DFT results

Crystal	Symmetry	Case	Functional	Theoretical band gap [eV]	experimental value
LiCuCo3O8	C2/m	-	hybrid DFT (HSE06)	0.68	-
MgPd6Ga8	-	(10-11)-oriented film, about 12 Å thick (on the ordered crystal's own axes), with Sn for the outermost Ga	DFT (PBEsol)	0.00	-
LuOI (lutetium oxide iodide)	P4/nmm	-	hybrid DFT (HSE06)	4.20	-
V7Rh	I4/mmm	-	WC	0.00	-
C18H16Br2N4	P21/c	-	hybrid DFT (HSE06)	2.53	-
RuIn2	P4/mmm	-	hybrid DFT (HSE06)	0.00	-
C12H12O3	P-1	-	hybrid DFT (HSE06)	3.02	-
Mn2I3Br	P3m1	-	hybrid DFT (HSE06)	3.12	-
Mg2ZrTiN4	P2/m	-	DD-RSH-CAM	1.83	-
orthorhombic calcium metastannate	-	-	r2SCAN+rVV10	3.31	band gap 4.4 eV (powder, diffuse reflectance)
Li2SiO3 (dilithium metasilicate)	Cmc21	on the r2SCAN structure	TASK	7.82	-
ordered ZnS0.5Te0.5	R3m	-	DSH	1.70	ZnS0.5Te0.5 (alloy): band gap 2.36 eV
MnGaSn	I4mm	+1.5% biaxial strain in the (001) plane	DFT (PBEsol)	0.00	-
Zr3TiSn4O12	Pm	-	DFT (r2SCAN)	2.61	-
AgHg2BSe4	I-4	-	r2SCAN+rVV10	0.10	-
Ce5ThS6	C2/m	-	hybrid DFT (HSE06)	0.00	-
Ba6Sb2Te3	R-3c	-	hybrid DFT (HSE06)	1.32	-
C9H6EuN3O7	P-1	-	hybrid DFT (HSE06)	1.94	-
CsLiCeCl5	C2/c	-	hybrid DFT (HSE06)	4.82	-
Cu4O3	I41/amd	on the r2SCAN structure	r2SCANh	1.83	Cu4O3 (I41/amd): optical gap 1.37 eV (the onset of strong absorption, above a weaker tail, at room temperature, by optical absorption, on a film)
Ba4CeRh3O12	C2/m	-	hybrid DFT (HSE06)	0.65	-
MgCdPtO4	P1	-	hybrid DFT (HSE06)	2.64	-
NaTlO2	R-3m	-	hybrid DFT (HSE06)	1.84	-
cadmium selenochromite spinel	-	on the r2SCAN structure	B3LYP	1.71	optical gap 1.35 eV (spinel, 190 K, optical absorption edge)